DFT results

formula	symmetry	case	expt.	theory	remark	result
zinc-blende InP	-	6 GPa	InP (F-43m) at ambient pressure: Grüneisen parameter 0.6 (high-temperature value, thermal expansion), standard entropy 62.1 J/(mol K) (298.15 K, adiabatic calorimetry); InP (cubic, F-43m) at ambient pressure: linear thermal expansion coefficient 4.5 10⁻⁶/K, heat capacity 45.44 J/(mol K)	GGA-PBEsol	-	coefficient of linear expansion at 300 K averaged over the three principal axes 0.940 ppm/°C; Grüneisen γ(300 K) 0.168; heat capacity Cp at 300 K 44.34 J/(mol K); entropy at 298.15 K 63.26 J/(mol K)
hexagonal TaB2	-	-	linear thermal expansion coefficient 7.9 10⁻⁶/K (mean coefficient, dilatometry), heat capacity 48.12 J/(mol K) (AlB2 type), standard entropy 44.4 J/(mol K) (298 K)	PET-OMAD-S (machine-learned potential)	-	coefficient of linear expansion at 300 K averaged over the three principal axes 8.201 ppm/°C; Grüneisen γ(300 K) 2.133; heat capacity Cp at 300 K 51.03 J/(mol K); entropy at 298.15 K 48.69 J/(mol K)
rock-salt SnAs	No. 225	-	-	GGA-PBE	-	coefficient of linear expansion at 300 K averaged over the three principal axes 19.16 ppm/°C; Grüneisen γ(300 K) 2.234; heat capacity Cp at 300 K 51.24 J/(mol K); entropy at 298.15 K 88.42 J/(mol K)
hexagonal Ru3LaB2	No. 191	-	-	PET-OMAD-S (machine-learned potential)	-	coefficient of linear expansion at 300 K averaged over the three principal axes 9.401 ppm/°C; Grüneisen γ(300 K) 2.243; heat capacity Cp at 300 K 130.98 J/(mol K); entropy at 298.15 K 169.20 J/(mol K)
cubic Zn3BeSe4	No. 215	-	-	DFT-LDA	-	coefficient of linear expansion at 300 K averaged over the three principal axes 6.829 ppm/°C; Grüneisen γ(300 K) 0.823; heat capacity Cp at 300 K 182.40 J/(mol K); entropy at 298.15 K 254.56 J/(mol K)
rock-salt ScSe	-	-	-	GGA-PBEsol	-	coefficient of linear expansion at 300 K averaged over the three principal axes 14.13 ppm/°C; Grüneisen γ(300 K) 1.918; heat capacity Cp at 300 K 49.20 J/(mol K); entropy at 298.15 K 69.66 J/(mol K)
TlBiTe2	C2/m	-	-	GGA-PBEsol	-	coefficient of linear expansion at 300 K averaged over the three principal axes 19.26 ppm/°C; Grüneisen γ(300 K) 1.644; heat capacity Cp at 300 K 101.52 J/(mol K); entropy at 298.15 K 219.16 J/(mol K)
cubic Sn3Mg8Ge	No. 221	-	-	GGA-PBEsol	-	coefficient of linear expansion at 300 K averaged over the three principal axes 16.47 ppm/°C; Grüneisen γ(300 K) 1.440; heat capacity Cp at 300 K 287.5 J/(mol K); entropy at 298.15 K 401.2 J/(mol K)
Be2TeSe	P-4m2	-	-	GGA-PBEsol	-	coefficient of linear expansion at 300 K averaged over the three principal axes 7.360 ppm/°C; Grüneisen γ(300 K) 0.875; heat capacity Cp at 300 K 81.36 J/(mol K); entropy at 298.15 K 96.80 J/(mol K)
rock-salt TiC	Fm-3m	at 3 GPa	TiC (B1 (NaCl), Fm-3m) at ambient pressure: linear thermal expansion coefficient 7.4 10⁻⁶/K (MC_x); TiC (Fm-3m) at ambient pressure: standard entropy 5.79 cal/(mol K) (S(298.15 K) - S(0 K)); TiC (NaCl type, Fm-3m) at ambient pressure: heat capacity 33.8 J/(mol K)	GGA-PBEsol	-	coefficient of linear expansion at 300 K averaged over the three principal axes 5.110 ppm/°C; Grüneisen γ(300 K) 1.512; heat capacity Cp at 300 K 33.76 J/(mol K); entropy at 298.15 K 23.50 J/(mol K)
cubic La4SbP3	No. 221	-	-	PET-OMAD-S (machine-learned potential)	-	coefficient of linear expansion at 300 K averaged over the three principal axes 11.68 ppm/°C; Grüneisen γ(300 K) 1.860; heat capacity Cp at 300 K 197.28 J/(mol K); entropy at 298.15 K 345.60 J/(mol K)
BeH2	P3121	-	BeH2 (phase not stated): standard entropy 4.2 cal/(mol K) (298 K)	PET-OMAD-S (machine-learned potential)	doubtful	coefficient of linear expansion at 300 K averaged over the three principal axes 16.45 ppm/°C; basal-plane linear expansion coefficient α⊥ at 300 K 33.83 ppm/°C; c-axis coefficient of thermal expansion (CTE) at 300 K -18.33 ppm/°C; Grüneisen γ(300 K) 0.585; heat capacity Cp at 300 K 31.95 J/(mol K); entropy at 298.15 K 23.823 J/(mol K)
antifluorite PbMg2	-	-	linear thermal expansion coefficient 21.5 10⁻⁶/K (298 K), heat capacity 72.43 J/(mol K) (300 K), standard entropy 119.2 J/(mol K) (cubic, 298 K)	PET-OMAD-S (machine-learned potential)	-	coefficient of linear expansion at 300 K averaged over the three principal axes 25.83 ppm/°C; Grüneisen γ(300 K) 2.041; heat capacity Cp at 300 K 74.85 J/(mol K); entropy at 298.15 K 114.75 J/(mol K)
rhombohedral V2ZrB6	No. 166	-	-	PET-OMAD-S (machine-learned potential)	-	coefficient of linear expansion at 300 K averaged over the three principal axes 5.829 ppm/°C; Grüneisen γ(300 K) 1.352; heat capacity Cp at 300 K 141.21 J/(mol K); entropy at 298.15 K 102.33 J/(mol K)
cubic Fe	No. 225	-	Fe (Im-3m): heat capacity 25.2 J/(mol K) (Armco iron), standard entropy 27 J/(mol K) (298 K); Fe (bcc, Im-3m): linear thermal expansion coefficient 11.8 10⁻⁶/K (293 to 313 K), Grüneisen parameter 1.67 (293 K)	GGA-PBEsol	doubtful	coefficient of linear expansion at 300 K averaged over the three principal axes 8.909 ppm/°C; Grüneisen γ(300 K) 2.127; heat capacity Cp at 300 K 24.25 J/(mol K); entropy at 298.15 K 26.23 J/(mol K)
zinc-blende AlP	-	-	linear thermal expansion coefficient 4.5 10⁻⁶/K (300 K), heat capacity 42.2 J/(mol K) (zincblende), standard entropy 47.3 J/(mol K) (zincblende, 298.15 K)	PET-OMAD-S (machine-learned potential)	-	coefficient of linear expansion at 300 K averaged over the three principal axes 2.854 ppm/°C; Grüneisen γ(300 K) 0.423; heat capacity Cp at 300 K 41.46 J/(mol K); entropy at 298.15 K 42.96 J/(mol K)
orthorhombic CdS	No. 36	-	CdS (P63mc): Grüneisen parameter 0.49 (298 K), heat capacity 47.6 J/(mol K) (300 K), standard entropy 17 cal/(mol K) (298.16 K); CdS (wurtzite, P63mc): linear thermal expansion coefficient 4 10⁻⁶/K	PET-OMAD-S (machine-learned potential)	-	coefficient of linear expansion at 300 K averaged over the three principal axes 3.200 ppm/°C; Grüneisen γ(300 K) 0.372; heat capacity Cp at 300 K 46.38 J/(mol K); entropy at 298.15 K 73.28 J/(mol K)
monoclinic BiMg4Ba2As3	No. 8	-	-	GGA-PBEsol	-	coefficient of linear expansion at 300 K averaged over the three principal axes 13.31 ppm/°C; Grüneisen γ(300 K) 1.273; heat capacity Cp at 300 K 240.4 J/(mol K); entropy at 298.15 K 369.0 J/(mol K)
Pd	Fm-3m	at 4 GPa	Pd (Fm-3m) at ambient pressure: Grüneisen parameter 2.23 (derived from expansion, compressibility and heat capacity), heat capacity 26.4 J/(mol K) (273 to 373 K, mean over the temperature range), standard entropy 37.71 J/(mol K) (298 K); Pd (fcc, Fm-3m) at ambient pressure: linear thermal expansion coefficient 11.6 10⁻⁶/K	GGA-PBEsol	-	coefficient of linear expansion at 300 K averaged over the three principal axes 9.337 ppm/°C; Grüneisen γ(300 K) 2.172; heat capacity Cp at 300 K 25.42 J/(mol K); entropy at 298.15 K 35.05 J/(mol K)
rock-salt CaO	-	-	linear thermal expansion coefficient 13.12 10⁻⁶/K (298 to 1273 K), Grüneisen parameter 1.27, heat capacity 42.049 J/(mol K) (single crystal, 298.15 K), standard entropy 9.5 cal/(mol K) (298 K, heat capacity measurements)	GGA-PBEsol	-	coefficient of linear expansion at 300 K averaged over the three principal axes 11.83 ppm/°C; Grüneisen γ(300 K) 1.601; heat capacity Cp at 300 K 42.86 J/(mol K); entropy at 298.15 K 40.08 J/(mol K)
fcc Li	-	-	Li (Im-3m): linear thermal expansion coefficient 46 10⁻⁶/K (298 K, CRC Handbook value); Li (bcc, Im-3m): Grüneisen parameter 0.9, heat capacity 24.7 J/(mol K) (298 K), standard entropy 28 J/(mol K) (298 K)	PET-OMAD-S (machine-learned potential)	-	coefficient of linear expansion at 300 K averaged over the three principal axes 34.81 ppm/°C; Grüneisen γ(300 K) 0.756; heat capacity Cp at 300 K 23.14 J/(mol K); entropy at 298.15 K 26.45 J/(mol K)
rock-salt KCl	Fm-3m	-	linear thermal expansion coefficient 36 10⁻⁶/K (293 to 333 K), Grüneisen parameter 1.44 (298 K, thermodynamic Grüneisen parameter), heat capacity 51.3 J/(mol K) (298 K), standard entropy 82.59 J/(mol K) (298.15 K)	GGA-PBEsol	-	coefficient of linear expansion at 300 K averaged over the three principal axes 38.06 ppm/°C; Grüneisen γ(300 K) 1.607; heat capacity Cp at 300 K 51.22 J/(mol K); entropy at 298.15 K 82.98 J/(mol K)
fluorite-type BaCl2	-	-	BaCl2 (Pnma): heat capacity 75.14 J/(mol K), standard entropy 123.68 J/(mol K)	GGA-PBEsol	-	coefficient of linear expansion at 300 K averaged over the three principal axes 21.82 ppm/°C; Grüneisen γ(300 K) 1.732; heat capacity Cp at 300 K 74.94 J/(mol K); entropy at 298.15 K 122.01 J/(mol K)
zinc-blende ZnS	-	-	linear thermal expansion coefficient 6.36 10⁻⁶/K (zincblende, 300 K), Grüneisen parameter -0.14 (zincblende, low-temperature limit, from thermal expansion), heat capacity 46 J/(mol K) (298.15 K, evaluated table of thermochemical data), standard entropy 57.7 J/(mol K) (sphalerite, 298.15 K)	PET-OMAD-S (machine-learned potential)	-	coefficient of linear expansion at 300 K averaged over the three principal axes 6.282 ppm/°C; Grüneisen γ(300 K) 0.735; heat capacity Cp at 300 K 45.22 J/(mol K); entropy at 298.15 K 58.82 J/(mol K)